In experiments on SnS (Pnma), the refractive index is 3.6 (single crystal, doped, infrared reflectivity). Within r2SCAN, α-SnS in Pnma (remark: of the electrons alone, at long wavelengths) is found to have a refractive index (RI) of 3.33 and a double refraction of 0.211.
tetragonal SnZrTi2O8 in P422 was studied in r2SCAN, where its m_e* equals 0.62 m0.
Within r2SCAN, orthorhombic BaPt2Ga4 in Immm is found to have an a-axis resistivity at 300 K of 11 micro-ohm cm, a 300 K resistivity in the b direction of 22 micro-ohm cm and a resistivity ρ_c at T = 300 K of 28 micro-ohm cm.
Within r2SCAN, CaAg4Bi in F-43m is found to have an E_form of -0.24 eV atom⁻¹.
Within r2SCAN, cubic Ba4SrPa3O12 in Im-3m is found to have an E_form of -3.46 eV atom⁻¹.
In experiments on unstrained SrCl2 (Fm-3m), the band gap is 7.5 eV. fluorite-type SrCl2 in Fm-3m ((001) plane strained biaxially by -3%) was studied in GW (G0W0@PBE), where its computed minimum direct band gap equals 7.820 eV.
In experiments on Al2Se3 (Cc), the band gap is 3.1 eV (α, monoclinic). Al2Se3 in Cc was studied in r2SCAN + SOC, where its r2SCAN+SOC band gap equals 2.50 eV.
tetragonal Al2ScSn in P4/mmm was studied in r2SCAN, where its E_form equals -0.34 eV atom⁻¹.
Within HSE06, a chemically disordered alloy of Mo0.375Al0.625N in P63mc is found to have a computed bandgap energy of 0.65 eV.
Within r2SCAN, Zr10RhSb5 in I422 is found to have a principal EFG component V_zz at the Rh site of 7.12 ×10²¹ V/m² and a η_Q(Rh) of 0.00.
tetragonal Sr2Ni4Ga3Si in P-4m2 was studied in r2SCAN, where its ε′(633 nm) equals -10 and its imaginary part of the relative permittivity at 633 nm equals 14.
Al2O3–B2O3–ZrO2 glass (66.7 mol% Al2O3, 23.8 mol% B2O3, 9.5 mol% ZrO2) was studied in r2SCAN+rVV10 (remark: a learned potential made the glass; this method failed its lab check; its conductivities tend to be low), where its thermal conductivity (Allen-Feldman, 300 K) equals 1.19 W/mK and its 300 K thermal diffusivity equals 0.506 mm²/s.
a hexagonal La3HfBi5(0001) slab in P63/mcm (top layer HfBi2, then La3Bi3) was studied in r2SCAN+rVV10, where its E_vac − E_F equals 3.83 eV.
Within HSE06 + SOC, CB electrons in tetragonal BaZnPF in P4/nmm is found to have a S (300 K, doping 1e+18 cm⁻³) of -375 μV K⁻¹, a S (300 K, doping 1e+19 cm⁻³) of -189 μV K⁻¹ and a S (300 K, doping 1e+20 cm⁻³) of -55 μV K⁻¹.
Within PBEsol, KAsF6 in R-3 (+1.5% uniaxial strain along [0001]) is found to have a ΔE vs. the undeformed cell of 0.269 meV atom⁻¹ and a uniaxial normal stress (compression negative) of 0.358 GPa.
monoclinic CaAu2Sb2 in P21/m was studied in r2SCAN+rVV10, where its unscreened Drude plasma frequency ħω_p equals 2.97 eV, its lowest bare plasma energy over all polarisations equals 1.66 eV, its lowest-energy plasmon equals 12.48 eV, its solar absorptance α_s (opaque) equals 46 %, its light transmittance τ_v of a 10 nm layer equals 21 % and its spectral width of the hyperbolic regime equals 0.00 eV.
Within r2SCAN, rhombohedral Lu5In5Te8Se2 in R-3m is found to have a magnetic moment of 0.00 Bohr magnetons per atom.
Within LDA, an isolated sheet of tetragonal CrPO5 in P4/n (2L) is found to have a highest spin magnetic moment among all atomic sites of 0.708 μB.
Within PBEsol, monoclinic CdMg2Zn2SeTe4 in Cm is found to have a computed minimum direct band gap of 0.789 eV.
Within r2SCAN, ZnZrIrNi in F-43m is found to have a lowest Γ-point phonon frequency excluding acoustic modes (imaginary reported as negative) of 135.0 cm^-1.
monoclinic LaY15O24 in C2 was studied in r2SCAN (remark: signs depend on the cell's orientation), where its optical-phonon contribution to the Pockels tensor element r32 equals 0.16 pm/V, its optical-phonon contribution to the Pockels tensor element r61 equals -0.09 pm/V, its optical-phonon contribution to the Pockels tensor element r22 equals 0.14 pm/V, its optical-phonon contribution to the Pockels tensor element r43 equals 0.07 pm/V, its optical-phonon contribution to the Pockels tensor element r12 equals 0.01 pm/V and its optical-phonon contribution to the Pockels tensor element r63 equals -0.05 pm/V.
tetragonal BaTl2Sb in P4mm was studied in r2SCAN+rVV10, where its nearest-neighbour Tl–Sb distance equals 3.21 Å and its nearest-neighbour Ba–Sb distance equals 3.52 Å.
orthorhombic Sc4Al3Si in Pmm2 was studied in r2SCAN, where its elastic tensor component C44 equals 36.9 GPa, its elastic tensor component C55 equals 35.5 GPa and its elastic tensor component C66 equals 91.7 GPa.
Experimentally, ScVO4 (I41/amd) has an optical gap of 3.49 eV (77 K, lowest band of the luminescence excitation spectrum). Within HSE06, zircon ScVO4 is found to have a computed smallest valence-to-conduction band separation at the same k-point of 4.17 eV.
The point defect N_O in monoclinic Bi14Mo5O36 in C2 (4c site (0.2, 0.75, 0.96), most favorable growth conditions for this defect) was studied in r2SCAN with HSE06 band edges, where its formation energy in the +3 charge state with the Fermi level at the valence band maximum equals -0.30 eV, its formation energy in the +2 charge state with the Fermi level at the valence band maximum equals 0.69 eV and its formation energy in the -1 charge state with the Fermi level at the valence band maximum equals 4.36 eV.
Within r2SCAN shifted to the HSE06 gap, Li4ZnH6 in Cc is found to have a refractive index at 589 nm in a direction 22° from the a axis of 1.82, a n at 589 nm along the indicatrix axis 44° from the crystallographic c axis of 1.84 and a refractive index at 589 nm for light polarized along b of 1.85.
Within HSE06, orthorhombic BeSi2O5 in Pmmn is found to have a computed smallest valence-to-conduction band separation at the same k-point of 7.61 eV, a ρ of 3.77 g/cm3 and an energy relative to the most stable decomposition products of 309 meV atom⁻¹.
trigonal SrBiSbO6 in P-31c was studied in r2SCAN (remark: without LO-TO splitting), where its highest Γ-point phonon frequency equals 644 cm^-1.
When FeAsSe (P21/c) is measured, the band gap is 0.6 eV (Arrhenius slope of resistivity). FeAsSe in P21/c was studied in HSE06, where its computed bandgap energy equals 1.14 eV.
Within HSE06, tetragonal Ga4SnSb2Te in I-42m (4 GPa) is found to have a computed bandgap energy of 1.08 eV.
Within r2SCAN+U, monoclinic K2CoCl2F4 in C2/m is found to have an E_form of -2.08 eV atom⁻¹.
Within r2SCAN, a tetragonal CaRhSiN(100) slab in P4/nmm (film thickness 3.9 Å) is found to have an E_surf of 1.39 J m⁻².